DFT results

HSE predicts that Sr5Ti5O13 (P-1) has a magnitude of the largest Ti magnetic moment within atomic spheres of 0.69 μ_B.

r²SCAN gives AgSi15C16 (Cm) a bulk modulus B of 217 GPa.

HSE gives Ag3VSSe3 (R3m, #160) a lowest zone-center optical phonon frequency (negative if imaginary) of 34.82 cm-1.

r²SCAN predicts that Au3Zn2Al2 (C2/m, #12) has an Im ε_inter at ħω = 0.5 eV of 42, an Im ε_inter at ħω = 0.75 eV of 48, an Im ε_inter at ħω = 1 eV of 35, an Im ε_inter at ħω = 1.25 eV of 25, an Im ε_inter at ħω = 1.5 eV of 20 and an Im ε_inter at ħω = 2 eV of 17.

r2SCAN+SOC gives holes in scheelite-type ScVO4 (I41/a) a maximum S²σ/τ at 300 K of 22 ×10¹⁰ W/(m K² s), a maximum S²σ/τ at 600 K of 39 ×10¹⁰ W/(m K² s) and a maximum S²σ/τ at 900 K of 45 ×10¹⁰ W/(m K² s).

optB86b-vdW gives delafossite LaCuO2 (R-3m) a theoretical energy band gap of 2.5 eV.

PBEsol+DMFT at 600 K with a fixed double counting gives Nb10C7 (C2/m, #12) a spectral weight on magnetic ions normalised to the total at the poorer edge of the DMFT energy gap, assigned 0 if there is no gap or a broad band sets it of 0.00 %.

r²SCAN gives Y8Mg (Fmmm, #69) a second-order elastic constant C11 of 53.9 GPa, a second-order elastic constant C12 of 34.5 GPa, a second-order elastic constant C13 of 25.4 GPa, a second-order elastic constant C22 of 48.6 GPa, a second-order elastic constant C23 of 35.5 GPa and a second-order elastic constant C33 of 54.5 GPa.

r2SCAN+rVV10 gives C5H4O2N4 (P-1) a second-order elastic constant C45 of 6.3 GPa, a second-order elastic constant C46 of -3.0 GPa and a second-order elastic constant C56 of -4.5 GPa.

HSE predicts that a pair made of a lithium atom occupying a zinc lattice site and a copper atom occupying a zinc lattice site (Li_Zn–Cu_Zn) in ZnO has a (−1/0) charge transition level above the VBM of 0.70 eV and a (−1/0) charge transition level below the CBM of 1.83 eV.

r2SCAN with HSE06 band edges predicts that a fluorine atom occupying a selenium lattice site (F_Se) in kesterite Ag2ZnGeSe4 (growth conditions most conducive to defect formation) has a defect formation energy at the valence band maximum (q = +1) of 0.43 eV, a defect formation energy at the valence band maximum (q = 0) of 1.59 eV and a defect formation energy at the valence band maximum (q = -1) of 2.33 eV.

r²SCAN predicts that UNi4P2 (P4_2/mnm, #136) has a density of electronic states at εF of 0.73 per eV per atom.

r2SCAN+U predicts that Ba2FeNbO6 (Fm-3m, #225) (evaluated at temperature T = 600 K) has a 100 × F_cubic/F_harmonic at classical thermal displacements of 21, a 100 × τ_4ph⁻¹/τ_total⁻¹ for heat-carrying modes of 15 and a coherences' conductivity κC as a percentage of total lattice thermal conductivity of 22.

r2SCAN+rVV10 predicts that hexagonal K3As(10-11) covered by tetragonal TiAlN2(001) [rock salt (100)] has a d_min (film–substrate) of 2.54 Å and an interfacial dipole of 0.50 eV.

r²SCAN predicts that Pt4Ge (P4/nbm) has a crystal density of 17.75 g/cm3, a formation energy with respect to competing phases of 110 meV per atom, an energy of cohesion of 5.47 eV per atom and an electronic density of states at the Fermi level N(EF) of 0.56 per eV per atom.

r²SCAN gives Y6ReO12 (R-3) a first-neighbor distance r(Re–O) of 1.94 Å and a first-neighbor distance r(Y–O) of 2.19 Å.

r²SCAN predicts that the (10-1) face of Cs2NaCo(CN)6 (P2_1/c, #14) (N-terminated, with N, C and C beneath) has a specific surface energy of 0.2 J/m².

r²SCAN gives Ti5TaRh4 (P4/mmm) a density of electronic states at εF of 0.92 per eV per atom.

optB88-vdW predicts that Sc3ZrTi2Co6 (Cmmm, #65) has a density of states N(E) averaged over approximately EF ± 0.4 eV of 0.794 states/eV per atom, a spin polarisation near the Fermi level of 8.60 % and a largest on-site spin moment of 0.656 μ_B.

r²SCAN predicts that the neutral strontium self-interstitial (Sr_i) in Sr2NiH5 (I4mm, #107) (32 atoms/cell) (remark: doubtful) has a M_tot per cell of 2.493 μ_B.

r²SCAN predicts that AlVO4 (P-1) has a position of the strongest Raman peak of 1003 cm-1, a percent of the area under the Raman spectrum due to the strongest band of 16, a Raman scattering efficiency of the most intense mode of 140 ×10⁻⁹ per cm per sr, a Raman efficiency (total) of 890 ×10⁻⁹ per cm per sr and an average electronic dielectric constant of 3.61.

r²SCAN gives X1-Er2SiO5 (evaluated at temperature T = 300 K) an a-axis lattice thermal conductivity of 2.2 W m-1 K-1, a lattice thermal conductivity along [010] of 3.1 W m-1 K-1 and a lattice thermal conductivity along the c axis of 3.3 W m-1 K-1. Measurements on Er2SiO5 (C2/c) find a thermal conductivity of 1.3 W/(m K) (polycrystal, 295 K, hot disk).

r²SCAN predicts that Sm3RhO7 (Cmcm) (remark: 4f moments left out; the magnetic order is undecided) has a site magnetic moment (max.) of 0.91 μ_B, a magnetic polarization J of 0.16 T and a ferromagnetic stabilization energy relative to the lowest competing magnetic order of 1 meV per magnetic atom.

r2SCAN+SOC predicts that valence-band holes in AuSb2S2 (P2_1/m, #11) (remark: The undoped crystal's own electrons and holes change the coefficient by 10 μV/K or more up to 10²¹ per cm³ at 300 K, up to 10²¹ at 600 K and up to 10²¹ at 900 K, and the second set's often at heavier doping and lower temperature too. Those values hang on the overlap, and on giving electrons and holes the same relaxation time. r2SCAN can close a real gap. HSE06 gives these bands no gap) has a thermopower at 900 K for a doping level of 1e+18 cm⁻³ of 6 uV/K, a thermopower at 900 K for a doping level of 1e+19 cm⁻³ of 6 uV/K, a thermopower at 900 K for a doping level of 1e+20 cm⁻³ of 6 uV/K and a thermopower at 900 K for a doping level of 1e+21 cm⁻³ of 6 uV/K.

r2SCAN+rVV10 shifted to the HSE06 gap predicts that KSr2LaSe4 (P2/m, #10) has a theoretical absorption onset relative to the band gap of 0.96 eV, a direct-transition absorption onset at α = 10 × 10⁴ cm⁻¹ of 3.31 eV, an optical absorption coefficient for vertical transitions at a wavelength of 589 nm of 0.00 per μm and a photovoltaic efficiency limit of a 0.5 μm film from direct optical transitions of 4.1 %.

HSE predicts that Pb2CuO4 (I4/mmm) has a heat of formation of -0.5 eV per atom.

r²SCAN gives Fe2Hf3Si4 (C2/m, #12) a lattice parameter a of 9.723 Å, a lattice parameter b of 3.902 Å, a cell length c of 7.445 Å, a crystal density of 9.425 g/cm3, an average nearest-neighbor distance of 2.394 Å and a β (conventional cell) of 108.7 degrees.

r2SCAN+SOC gives holes in Mg4ZnO5 (C2/m) a thermopower at 300 K for a doping level of 1e+18 cm⁻³ of 687 uV/K, a thermopower at 300 K for a doping level of 1e+19 cm⁻³ of 490 uV/K, a thermopower at 300 K for a doping level of 1e+20 cm⁻³ of 303 uV/K and a thermopower at 300 K for a doping level of 1e+21 cm⁻³ of 151 uV/K.

r2SCAN+rVV10 predicts that PuBrF6 (C2/m, #12) has a Vzz at the Br nucleus of 170 ×10²¹ V/m², a bromine electric field gradient (EFG) asymmetry parameter of 0.05, a Br quadrupolar coupling magnitude of 1271 MHz and a Br NQR frequency ν_NQR (highest line) of 636 MHz.

r2SCAN shifted to the HSE06 gap gives BaZnOSe (Cmcm, #63) a long-wavelength limit of the optical refractive index n∞ of 2.23, a high-frequency dielectric constant ε∞ of 4.99, an index of refraction at 589 nm of 2.33, a double refraction at long wavelengths of 0.178, an optical birefringence at 589 nm of 0.221 and an Abbe number Vd of 17.

r²SCAN gives Y2Pd3AgGa4 (P-4m2) a Vzz at the Y nucleus of 4.64 ×10²¹ V/m², an yttrium electric field gradient (EFG) asymmetry parameter of 0.04, a Vzz at the Ag nucleus of 1.31 ×10²¹ V/m² and a silver electric field gradient (EFG) asymmetry parameter of 0.00.

r2SCAN+SOC predicts that K2FeIO6 (Fm-3m, #225) has a magnetocrystalline anisotropy coefficient of -0.31 MJ/m³ and a magnetic anisotropy energy (MAE) of -0.23 meV per magnetic atom.